By experiment, one obtains for EuPS3 (P21/c, 20 atoms per cell, diffraction) a cell volume of 466 Å³.
By experiment, one obtains for Zn3N2 (Ia-3, 80 atoms per cell) a cell volume of 934 Å³.